First-principles data

1. Sr2ZrTe4 [Pbam]: r2SCAN+rVV10 energy above the hull (EAH) 88 meV per atom, crystal binding energy relative to isolated atoms 4.37 eV/atom, ρ_calc 5.28 g/cm³, E_form (SOC) -1.523 eV/atom
2. HfTaNbAu [F-43m]: WC DOS within ~0.2 eV of EF 0.870 states/eV per atom, average electron speed at the Fermi level 3.288 10⁵ m/s
3. PaIBr6 [C2/m]: r2SCAN+rVV10 volume 39.6 Å3/atom
4. FeIn(AsO4)2 [I-4m2]: r2SCAN+U shifted to the HSE06 gap direct absorption onset at α = 1 μm⁻¹ 4.03 eV, calculated blueshift of the absorption onset from the bandgap 0.13 eV, direct absorption onset at α = 10 μm⁻¹ 4.14 eV, 589 nm absorption coefficient due to k-conserving transitions 0.00 per μm, limiting efficiency of a 0.5-micrometre-thick solar cell based on the direct absorption spectrum 0.0 %
5. Tl-2212 (Tl2Ba2CaCu2O8): r2SCANh θ_Debye 358 K; vs expt.: Debye temperature 254 K (Tl-2212, polycrystal, calorimetric, low-temperature limit, low-temperature specific heat)
6. CaYPt2 [P4/mmm], [001] axis strained uniaxially by -0.75%: PBEsol volume 20.5 Å3/atom
7. Nb3S4 [C2/m]: r2SCAN volume 18.0 Å3/atom
8. zinc-blende BeS [F-43m], at 300 K: r2SCAN cubic-to-harmonic force ratio in percent at classical thermal displacements 15, percentage share of four-phonon interactions in the scattering of heat-conducting phonons 5, percentage of lattice thermal conductivity from wave-like tunnelling 0.00
9. Ti3Fe2Ga [P4/mmm]: r2SCAN G 75.3 GPa, Young's modulus 189 GPa, negative ratio of transverse to axial strain 0.25, ρ_calc 6.34 g/cm³, bulk modulus (K) 128 GPa, universal anisotropy 0.06
10. RbAuO2 [Cmcm]: r2SCAN volume 21.6 Å3/atom; vs expt.: volume 20.89 Å³/atom (diffraction)
11. C7H6FNO [P21/c]: r2SCAN+rVV10 abs(CQ) for N 2.86 MHz, maximum nitrogen nuclear quadrupole resonance (NQR) frequency 2.41 MHz, Vzz at the F nucleus 27.2 ×10²¹ V/m², asymmetry parameter of the electric field gradient at F 0.20
12. ScCo5P3 [Pnma]: r2SCAN incompressibility 215 GPa
13. Sc2MgInC [P4/mmm]: r2SCAN abs(CQ) for Mg 15.1 MHz, maximum magnesium nuclear quadrupole resonance (NQR) frequency 4.54 MHz, Vzz at the In nucleus -8.83 ×10²¹ V/m², asymmetry parameter of the electric field gradient at In 0.00, abs(CQ) for In 165 MHz, maximum indium nuclear quadrupole resonance (NQR) frequency 27.5 MHz
14. La3Pt2Zn2Si4 [Immm]: r2SCAN volume 20.6 Å3/atom
15. chalcopyrite CuAlS2 [I-42d], +1% uniaxial strain along [001]: r2SCAN length of lattice vector a 5.274 Å, length of lattice vector c 10.58 Å, ρ_calc 3.489 g/cm³, nearest-neighbor distance averaged over all atoms 2.276 Å, minimum first-shell distance around Cu 2.307 Å, first-shell Cu bond distance (max.) 2.307 Å; vs expt.: unstrained CuAlS2 (I-42d): a = 5.31, c = 10.42 Å (experimental value quoted from Hahn et al.); unstrained CuAlS2 (chalcopyrite, I-42d): density 3.47 g/cm³
16. BaAsF [Cmcm], +1% isotropic strain within the (001) plane: SG4 calculated Eg 0.00 eV
17. Cr4CoAlB4(110) surface [Pmm2]: r2SCAN surface energy σ 2.71 J m-2
18. MnCr2WO8 [Cmmm]: r2SCAN+U elastic constant C11 560 GPa, elastic constant C12 28.8 GPa, elastic constant C13 167 GPa, elastic constant C22 418 GPa, elastic constant C23 134 GPa, elastic constant C33 460 GPa
19. chalcopyrite MgGeSb2, Eu replacing Mg (Eu_Mg), growth conditions giving the lowest defect formation energy: r2SCAN+rVV10 with HSE06 band edges defect formation energy at the valence band maximum (q = +3) 2.24 eV, defect formation energy at the valence band maximum (q = +2) 1.95 eV, defect formation energy at the valence band maximum (q = +1) 1.77 eV, defect formation energy at the valence band maximum (q = 0) 1.84 eV, defect formation energy at the valence band maximum (q = -1) 2.92 eV, defect formation energy at the valence band maximum (q = -2) 4.24 eV
20. raspite-type PbWO4: DD-RSH-CAM with spin-orbit coupling calculated Eg 4.65 eV; vs expt.: optical gap 3.75 eV (6 K, exciton band from reflectance with Kramers-Kronig analysis)
21. Mo2FeNi3 [P63/mmc]: r2SCAN resistivity–mean free path product along the worst axis 22.3 ×10⁻¹⁶ Ω m², current spin polarization 55 %
22. β-Si3N4 [P63/m], vacancy of Si next to interstitial O: r2SCAN (remark: v_Si–O_i can rearrange into a lower defect; v_Si can rearrange into a lower defect) binding energy Eb ((V_Si-O_i)^{-3} from V_Si^{-2} + O_i^{-1}, positive if bound) 1.08 eV
23. Rb3Pu2ZrSe6 [C2/m]: r2SCAN+rVV10 plasma frequency 0.58 eV, rms band velocity at the Fermi level 0.97 ×10⁵ m/s, resistivity–mean free path product (ρλ) 166 ×10⁻¹⁶ Ω m², plasma frequency along the direction where it is lowest 0.32 eV, maximum plasma frequency 0.71 eV, resistivity × MFP along the best axis 102 ×10⁻¹⁶ Ω m²
24. La(TeO3)Cl [Pnma]: r2SCAN calculated Eg 4.47 eV
25. C12H11N5O6S [P-1]: r2SCAN+rVV10 electron density-of-states effective mass 6.6 m₀, electron effective density of states (Nc) at room temperature 4.2e+20 cm^-3, energy of the next conduction band above the lowest one 0.04 eV, mh 8.4 m₀, valence-band density-of-states effective mass 8.5 m₀, effective DOS Nv (T = 300 K) 6.2e+20 cm^-3
26. FrBrCl3 [P1]: r2SCAN+rVV10 ⟨q_Bader⟩(Fr) 0.90 e, ⟨q_Bader⟩(Br) 0.12 e, ⟨q_Bader⟩(Cl) -0.34 e
27. Cs2AgF3 [C2/c]: r2SCAN hole effective mass along the c axis 10 m₀, hole effective mass along b 31 m₀
28. Ca3SiO5 [Cm]: an estimate of Ce³⁺'s light (r2SCAN+U ΔSCF and a learned potential's force constants) (remark: in a strongly distorted host) estimated ΔE_Stokes(Ce³⁺) 0.41 eV, estimated FWHM of each of the two Ce³⁺ emission bands at room temperature 263 meV
29. Ti2VIr3 [Pmmm]: r2SCAN distance between nearest vanadium atoms 2.61 Å, dNN(V–Ir) 2.64 Å, dNN(Ti–Ir) 2.66 Å
30. LiNbWO6 [P-42_1m], positive charge carriers (holes): r2SCAN with spin–orbit coupling thermoelectric power at 900 K and a carrier density of 1e+18 cm⁻³ 736 μV/K, thermoelectric power at 900 K and a carrier density of 1e+19 cm⁻³ 537 μV/K, thermoelectric power at 900 K and a carrier density of 1e+20 cm⁻³ 339 μV/K, thermoelectric power at 900 K and a carrier density of 1e+21 cm⁻³ 145 μV/K
31. Ta2MoSe2Te4 [P3m1]: r2SCAN+rVV10 formation energy -0.43 eV/atom
32. NiGe/O-terminated diamond(110): r2SCAN interfacial energy per unit area (γ_int) 0.30 J m-2